Calculations on body-centered cubic Nb(100) grown on vacancy-ordered double perovskite Cs₂ZrCl₆(100) with r2SCAN+rVV10 yield a d_min (film–substrate) of 2.73 Å and an interfacial dipole shift of 1.49 eV.
With WC, we obtain for tin disulfide in Fd-3m, no. 227 (-1.2% uniaxial deformation along [001]) a calculated minimum direct energy gap of 1.183 eV. In the lab, unstrained SnS2 (P-3m1) shows a smallest direct gap of 2.88 eV (optical measurement).
Calculations on LiErSe₂ in R-3m, no. 166 with r2SCAN meta-GGA yield an atomic volume of 22.6 Å^3/atom.
With r2SCAN meta-GGA, we obtain for Sc₄ZrO₂N₄ in C2/m, no. 12 a bulk modulus of 183 GPa.
With r2SCAN+U, we obtain for LiFeSiO₄ in Pc, no. 7 an atomic volume of 11.9 Å^3/atom.
Calculations on RuRh6Ga in P4/mmm with r2SCAN meta-GGA yield a Ru 4d PDOS at EF (states/eV/Ru atom) of 1.13, a Rh 4d PDOS at EF (states/eV/Rh atom) of 0.70, a Ga 4s PDOS at EF (states/eV/Ga atom) of 0.026 and a Ga 4p PDOS at EF (states/eV/Ga atom) of 0.12.
Calculations on CsNa₂As in Pmmn, no. 59 with r2SCAN+rVV10 yield an enthalpy of formation of -0.52 eV/atom.
Calculations on nickel(II) pyrophosphate in C2/c, no. 15 with r2SCAN+U yield a bulk modulus of 127 GPa.